Simulation summary

| Compound | Space group | Case | Functional | Result | measured |
|---|---|---|---|---|---|
| Ag2PbBr4 | Cccm, #66 | spin-unpolarized | DFT-r2SCAN | formation energy from the elements -0.68 eV/atom | - |
| β-Sn | I4_1/amd, #141 | +4.5% isotropic strain within the (001) plane | DFT-r2SCAN | volume 29.2 A^3/atom | unstrained Sn (I41/amd): volume 27.05 Å³/atom (diffraction) |
| GeO2 | - | (001) film, around 7 angstroms thick, outermost germanium swapped out for tungsten | WC | vacuum work function 3.64 eV | - |
| AgSe | P6_3/mmc, #194 | - | DFT-HSE06 | theoretical E_gap 0.00 eV | - |
| Lu5Re2C7 | Cmmm, #65 | - | PBEsol, Reuss's bound at 300 K | PBEsol Reuss bulk modulus KR at 300 K 173.4 GPa | - |
| PdPtAl4 | P4/mmm, #123 | - | DFT-r2SCAN | theoretical E_gap 0.00 eV | - |
| Gd2TiPt5Se | I4/mmm, #139 | - | DFT-r2SCAN | calculated density 13.85 g/cc; energy above the convex hull of competing phases 10 meV per atom; E_coh 6.10 eV/atom; total DOS at the Fermi energy 0.41 per eV per atom | - |
| AgP2(001) surface | P2_1/c, #14 | 7.1 Å thick film | DFT-PBEsol | average nearest-neighbour interatomic distance 2.244 Å; distance between the top and bottom atomic planes of the slab 5.971 Å; minimum atomic pair distance r_min 2.104 Å | - |